Simulation summary

garnet-type Pr3Sc2Ga3O12 by HSE (remark: 4f levels left out) → calculated band gap 4.9 eV
layered alpha-LiAlO2, -4.5% uniaxial strain along [0001] by GW (G0W0@PBE) → calculated band gap 9.3 eV
tetragonal BaLa2MgO5 [I4/mcm] by r²SCAN → calculated band gap 4.0 eV
orthorhombic RbNa2CuO2 [Pnnm] by HSE → calculated band gap 3.3 eV
SnSeS [P21/m] by HSE → calculated band gap 1.4 eV; vs measured: SnSeS (alloy, P-3m1): band gap = 1.59 eV (nanostructure, diffuse reflectance)
tetragonal LuOI [P4/nmm] by HSE06 with spin-orbit coupling → calculated band gap 4.0 eV
monoclinic Y3SbSe6 [P2_1/m] by HSE → calculated band gap 1.9 eV
CaPdF6 [R-3] by HSE → calculated band gap 4.5 eV